Simulation summary

r²SCAN+U shifted to the HSE06 gap run on BaMoOF4 in Pbcm finished: refractive index at 589 nm (along a) = 1.69, refractive index at 589 nm (along b) = 2.34, refractive index at 589 nm (along c) = 1.93
r²SCAN shifted to the HSE06 gap run on CrGeON in Pmc2_1 finished: refractive index at 589 nm (along a) = 3.37, refractive index at 589 nm (along b) = 2.41, refractive index at 589 nm (along c) = 2.85
r²SCAN shifted to the HSE06 gap run on BaTiGe2O7 in C2 finished: refractive index at 589 nm (along b) = 1.95, refractive index at 589 nm (at 18° from c) = 1.98, refractive index at 589 nm (at 25° from a) = 2.00
r²SCAN+rVV10 shifted to the HSE06 gap run on As2O3 in C2 finished: refractive index at 589 nm (perpendicular to the ab plane) = 1.85, refractive index at 589 nm (along b) = 1.97, refractive index at 589 nm (along a) = 1.97; vs observed: As2O3 (claudetite): refractive index = 1.92 (at 589 nm, anisotropic crystal)
r²SCAN+U shifted to the HSE06 gap run on Fe3CrV2(PO4)6 in P1 finished: refractive index at 589 nm (nearly perpendicular to the ab plane) = 1.81, refractive index at 589 nm (at 58° from b) = 1.83, refractive index at 589 nm (at 31° from a) = 1.88
r²SCAN shifted to the HSE06 gap run on SrThN2 in P63/mmc finished: refractive index at 589 nm (across c) = 2.91, refractive index at 589 nm (along c) = 2.78
r²SCAN+rVV10 shifted to the HSE06 gap run on HgNpGeI6 in P312 finished: refractive index at 589 nm (across c) = 2.56, refractive index at 589 nm (along c) = 2.35
r²SCAN shifted to the HSE06 gap run on AgAsO2 in C2 finished: refractive index at 589 nm (along b) = 1.99, refractive index at 589 nm (along c) = 2.08, refractive index at 589 nm (perpendicular to the bc plane) = 2.12
r²SCAN+rVV10 shifted to the HSE06 gap run on K2MnSe2S in P-1 finished: refractive index at 589 nm (at 51° from b) = 2.10, refractive index at 589 nm (at 13° from a) = 1.97, refractive index at 589 nm (at 39° from c) = 3.26
r²SCAN shifted to the HSE06 gap run on TlInS2-III in P6_3/mmc finished: refractive index at 589 nm (across c) = 3.18, refractive index at 589 nm (along c) = 3.74; vs observed: TlInS2 (C2/c): refractive index = 2.56 (in the basal plane, 300 K, Wemple-DiDomenico fit to the index from reflection and transmission), refractive index = 2.58 (at 1100 nm, in the basal plane, 300 K, reflection and transmission)
r²SCAN+rVV10 shifted to the HSE06 gap run on C8H6F3IO6S in P-1 finished: refractive index at 589 nm (at 42° from b) = 1.52, refractive index at 589 nm (at 40° from a) = 1.87, refractive index at 589 nm (at 37° from c) = 1.89
r²SCAN shifted to the HSE06 gap run on Bi4PdO7 in C2/m finished: refractive index at 589 nm (nearly perpendicular to the ab plane) = 2.61, refractive index at 589 nm (along b) = 2.79, refractive index at 589 nm (at 8° from a) = 2.99
r²SCAN+rVV10 shifted to the HSE06 gap run on Rb2BaUTe4 in P2/m finished: refractive index at 589 nm (at 38° from c) = 2.32, refractive index at 589 nm (at 20° from a) = 2.62, refractive index at 589 nm (along b) = 2.67
r²SCAN shifted to the HSE06 gap run on CsMgZn3P3 in Pmm2 finished: refractive index at 589 nm (along a) = 3.14, refractive index at 589 nm (along b) = 3.20, refractive index at 589 nm (along c) = 3.03
r²SCAN+U+rVV10 shifted to the HSE06 gap run on RbAgMnCl5 in C2/c finished: refractive index at 589 nm (along c) = 0.37, refractive index at 589 nm (along b) = 1.52, refractive index at 589 nm (perpendicular to the bc plane) = 1.82
r²SCAN+rVV10 shifted to the HSE06 gap run on C4H6CdO6 in P-1 finished: refractive index at 589 nm (at 24° from a) = 1.51, refractive index at 589 nm (at 23° from c) = 1.72, refractive index at 589 nm (nearly perpendicular to the ac plane) = 1.85
r²SCAN+rVV10 shifted to the HSE06 gap run on Rb3Ce3ThSe8 in R-3m finished: refractive index at 589 nm (across c) = 2.16, refractive index at 589 nm (along c) = 2.01
r²SCAN+rVV10 shifted to the HSE06 gap run on C18H21O6P in P1 finished: refractive index at 589 nm (at 40° from a) = 1.57, refractive index at 589 nm (at 49° from b) = 1.73, refractive index at 589 nm (at 28° from c) = 1.76
r²SCAN shifted to the HSE06 gap run on Ba(OH)Cl in Pnma finished: refractive index at 589 nm (along a) = 1.77, refractive index at 589 nm (along b) = 1.78, refractive index at 589 nm (along c) = 1.77
r²SCAN+rVV10 shifted to the HSE06 gap run on Rb2Pu2HfS6 in C2/m finished: refractive index at 589 nm (nearly perpendicular to the ab plane) = 2.09, refractive index at 589 nm (at 23° from a) = 2.43, refractive index at 589 nm (at 23° from b) = 2.50
r²SCAN+rVV10 shifted to the HSE06 gap run on Tl4La3PuS8 in R-3m finished: refractive index at 589 nm (across c) = 2.49, refractive index at 589 nm (along c) = 2.46